Calculated properties

formula & space group & case & functional & result & observed \\
\hline
CuRbO$_2$ & #63 & - & PBE & calculated VBM–CBM gap 0.89 eV & - \\
B2 AlCo & #221 & at a pressure of 3 GPa & PET-OMAD-S (machine-learned potential) & atomic volume 11.1 Å^3/atom & - \\
NaSn$_4$P$_3$O$_{12}$ & #161 & - & r2SCAN+rVV10 & piezoelectric coefficient e$_{33}$ along the direction of its maximum 0.29 C/m²; d$_h$ 0.0 pC/N; minimum principal strain per unit electric field along the polar axis -1.7 pC/N; maximum e$_{31}$,f 0.35 C/m² & - \\
half-Heusler SnAuSc & #216 & - & PET-OMAD-S (machine-learned potential) & polycrystalline shear modulus in the Voigt-Reuss-Hill approximation 43.72 GPa; isotropic Young's modulus in the Voigt–Reuss–Hill (VRH) scheme 113.6 GPa; C11 135.2 GPa; C12 73.78 GPa; C44 55.38 GPa; ν$_{VRH}$ 0.299 & - \\
B2 LaMg & #221 & under uniaxial strain of -1% in the [001] direction & r²SCAN & atomic volume 31.5 Å^3/atom & unstrained LaMg (Pm-3m): volume = 31.17 Å³/atom (diffraction) \\
Sn$_2$SrAs$_2$ & #166 & - & HSE06 & calculated minimum direct energy gap 0.05 eV; density ρ 5.64 g/cc & - \\
NiMg$_2$GeO$_5$ & #8 & - & r²SCAN & atomic volume 9.9 Å^3/atom & - \\
AlNaGe & #129 & - & PBEsol & phonon-limited resistivity along the most conductive direction at 300 K 91.23 μΩ-cm; resistivity anisotropy ρ$_{max}$/ρ$_{min}$ 24.77; ρ$_{ph}$(77 K) from Ziman's resistivity formula 24.71 μΩ-cm; temperature coefficient of resistivity (TCR) due to electron-phonon scattering at 300 K 0.36 % per K; Drude relaxation time at 300 K 10.0 fs; Drude plasma frequency ω$_p$ from PBEsol 1.91 eV & - \\